1. Ag4Co (space group Ibam): PBEsol+DMFT electronic specific heat coefficient 100.85 mJ/(mol K²)
2. MgZnSi2O6 (space group C2/c): r²SCAN isochoric heat capacity CV at T = 50 K 18 J/(mol K), isochoric heat capacity CV at T = 100 K 58 J/(mol K), isochoric heat capacity CV at T = 200 K 123 J/(mol K), isochoric heat capacity CV at T = 298 K 164 J/(mol K), isochoric heat capacity CV at T = 600 K 218 J/(mol K), isochoric heat capacity CV at T = 1000 K 237 J/(mol K)
3. BaIrZn3 (space group Pm-3m): r²SCAN energy above the convex hull 0.0 meV/atom, cohesive energy per atom 3.11 eV/atom, D(EF) 0.50 per eV per atom, band-structure Sommerfeld coefficient γ_band 5.85 mJ/(mol K²), mass per unit volume 7.56 g/cc, spin-orbit-corrected formation energy per atom -0.390 eV/atom
4. AgIn alloyed with Sn at 1 of 10 In positions: r²SCAN (remark: it fails the test of stability) relative volume of formation -1.25 %, energy of formation ΔEf 0.0114 eV/atom, energy above the convex hull of competing phases 0.059 eV/atom
5. BaYAl (space group Cmcm): r2SCAN+rVV10 energy above the convex hull 95 meV/atom, cohesive energy per atom 3.67 eV/atom, D(EF) 0.71 per eV per atom, band-structure Sommerfeld coefficient γ_band 5.04 mJ/(mol K²), mass per unit volume 3.73 g/cc
6. Rb2CuZn3F12 (space group P2_1/m): r²SCAN energy above the convex hull 0.0 meV/atom, cohesive energy per atom 3.54 eV/atom, D(EF) 0.26 per eV per atom, band-structure Sommerfeld coefficient γ_band 11.0 mJ/(mol K²), mass per unit volume 4.20 g/cc
7. Ba2Sb2O7 (space group Imma): r²SCAN vib. entropy (50 K) 22 J/(mol K), vib. entropy (100 K) 69 J/(mol K), vib. entropy (200 K) 165 J/(mol K), vib. entropy (298 K) 244 J/(mol K), vib. entropy (600 K) 412 J/(mol K), vib. entropy (1000 K) 548 J/(mol K)
8. α-quartz SiO2 (space group P3221): r²SCAN lowest Γ-point phonon frequency excluding acoustic modes (imaginary reported as negative) 131.9 cm^-1, directionally averaged linear coefficient of thermal expansion (CTE) at room temperature 10.93 10⁻⁶/K, in-plane (⊥ c) coefficient of linear thermal expansion at room temperature 12.43 10⁻⁶/K, linear thermal expansion coefficient parallel to the c axis at room temperature 7.919 10⁻⁶/K, Grüneisen γ(300 K) 0.640, isobaric heat capacity at room temperature 44.37 J/(mol K); vs observed: linear thermal expansion coefficient = 14.6 10⁻⁶/K (low quartz, polycrystal, 273 to 683 K), linear thermal expansion coefficient = 13 10⁻⁶/K (quartz, single crystal, in the basal plane, 298 K), linear thermal expansion coefficient = 7.5 10⁻⁶/K (along c, 298.15 K, fit to critically evaluated published measurements), Grüneisen parameter = 0.667 (quartz), heat capacity = 43.8 J/(mol K) (α-quartz, single crystal, 298 K)
9. La4Cu3O4S4 (space group I-42m): r²SCAN energy above the convex hull 11 meV/atom, cohesive energy per atom 5.76 eV/atom, D(EF) 0.43 per eV per atom, band-structure Sommerfeld coefficient γ_band 15.2 mJ/(mol K²), mass per unit volume 5.84 g/cc
10. Na6MnSe4 (space group P6_3mc): r2SCAN+rVV10 vib. entropy (50 K) 55 J/(mol K), vib. entropy (100 K) 158 J/(mol K), vib. entropy (200 K) 316 J/(mol K), vib. entropy (298 K) 418 J/(mol K), vib. entropy (600 K) 605 J/(mol K), vib. entropy (1000 K) 745 J/(mol K)
11. YMn4Ga4Al4 (space group I4/mmm): r²SCAN energy above the convex hull 53 meV/atom, cohesive energy per atom 3.62 eV/atom, D(EF) 0.46 per eV per atom, band-structure Sommerfeld coefficient γ_band 14.2 mJ/(mol K²), mass per unit volume 5.70 g/cc
12. NaPdPb (space group Fmmm): r²SCAN energy above the convex hull 0.0 meV/atom, cohesive energy per atom 3.00 eV/atom, D(EF) 0.40 per eV per atom, band-structure Sommerfeld coefficient γ_band 2.85 mJ/(mol K²), mass per unit volume 8.35 g/cc, spin-orbit-corrected formation energy per atom -0.330 eV/atom
13. Y4SiTeSe2 (space group P2/m): r2SCAN+rVV10 energy above the convex hull 33 meV/atom, cohesive energy per atom 5.47 eV/atom, D(EF) 0.33 per eV per atom, band-structure Sommerfeld coefficient γ_band 6.24 mJ/(mol K²), mass per unit volume 5.45 g/cc, spin-orbit-corrected formation energy per atom -1.702 eV/atom
14. ScFe2Pd8 (space group C2/m): r²SCAN energy above the convex hull 39 meV/atom, cohesive energy per atom 4.57 eV/atom, D(EF) 0.50 per eV per atom, band-structure Sommerfeld coefficient γ_band 12.9 mJ/(mol K²), mass per unit volume 10.22 g/cc
15. La5B4N9 (space group Pbcm): r²SCAN vib. entropy (50 K) 27 J/(mol K), vib. entropy (100 K) 99 J/(mol K), vib. entropy (200 K) 230 J/(mol K), vib. entropy (298 K) 338 J/(mol K), vib. entropy (600 K) 580 J/(mol K), vib. entropy (1000 K) 788 J/(mol K)
16. Ga2BAs3 (space group P3m1): PBEsol lowest Γ-point phonon frequency excluding acoustic modes (imaginary reported as negative) 56.18 cm^-1, directionally averaged linear coefficient of thermal expansion (CTE) at room temperature 5.998 10⁻⁶/K, in-plane (⊥ c) coefficient of linear thermal expansion at room temperature 6.651 10⁻⁶/K, linear thermal expansion coefficient parallel to the c axis at room temperature 4.691 10⁻⁶/K, Grüneisen γ(300 K) 0.792, isobaric heat capacity at room temperature 132.42 J/(mol K)